SiP (P3̄m1)
functional: HSE06 hybrid DFT
theoretical lowest direct band-gap energy E_dir: 2.642 eV
experiment: SiP (Cmc21): band gap 1.71 eV

Pd₅PtCu₆ (Cmmm)
functional: r2SCAN meta-GGA
Fermi-level DOS including spin-orbit effects: 0.64 per eV per atom

Sc₂GeS₄ (Pnma)
functional: r2SCAN with spin–orbit coupling
σ/τ (undoped, 900 K): 0.0014 ×10¹⁸ per Ω m s

C₂H₃CuN₄S (P2₁/c)
functional: r2SCAN+rVV10
E_f: 0.07 eV per atom

Na₂AlF₅ (Cmcm), Ca at the Na position
functional: the study of a defect (r2SCAN, against HSE06's band edges, with one trapped carrier's self-interaction removed)
defect formation energy (DFE) with E_F at the center of the band gap, under defect-favoring growth conditions: -1.46 eV

SrPd2Si2 (I4/mmm)
functional: r2SCAN meta-GGA
elastic shear modulus: 47 GPa
modulus of elasticity in tension: 123 GPa

SbI₄(211) surface (P4̄3m)
functional: r2SCAN+rVV10
remark: perhaps lowered by a distortion
γ_surf: 0.10 J/m2

Ag₂MgSiSe₄ (I4̄2m)
functional: r2SCAN+rVV10
principal EFG component V_zz at the Ag site: -4.61 ×10²¹ V/m²
Ag quadrupolar asymmetry parameter η_Q: 0.00
principal EFG component V_zz at the Mg site: 1.30 ×10²¹ V/m²
Mg quadrupolar asymmetry parameter η_Q: 0.00
magnitude of the Mg quadrupole coupling constant: 6.27 MHz
highest NQR transition frequency for Mg: 1.88 MHz

PdPtZn (Cmcm)
functional: r2SCAN meta-GGA
unscreened Drude plasma frequency ħω_p: 6.78 eV
lowest unscreened intraband plasma energy over electric-field directions: 6.67 eV
plasmonic quality factor −ε_1/ε_2 at 633 nm: 0.43
solar-weighted absorptance of an optically thick sample: 33 %
luminous transmittance T_lum for a 10 nm thin film: 27 %
spectral width of the hyperbolic regime: 0.00 eV

RbK4CuAs2 (R-3m)
functional: r2SCAN0
theoretical lowest direct band-gap energy E_dir: 2.450 eV

Pt₁₂Si₅ (I4/m)
functional: r2SCAN meta-GGA
mass per unit volume: 16.4 g cm⁻³
experiment: density 16.11 g/cm³ (β, Ni12P5 type)

Ba₆Mg₇F₂₆ (Immm)
functional: r2SCAN meta-GGA
avg. on-site spring constant k of Ba: 104 N/m
avg. on-site spring constant k of Mg: 211 N/m
avg. on-site spring constant k of F: 99 N/m

cubic TiP₂O₇ (Pa3̄)
functional: HSE06 hybrid DFT
theoretical bandgap energy: 4.56 eV

MgTi₂Pd₈ (C2/m)
functional: r2SCAN meta-GGA
(ρλ)_max (worst transport axis): 21.6 ×10⁻¹⁶ Ω m²

NaMoIO₆ (P2₁2₁2)
functional: r2SCAN+rVV10
theoretical minimum direct energy gap: 3.56 eV

Sr2Pt3InGa4 (P-4m2)
functional: r2SCAN meta-GGA
B_0: 92 GPa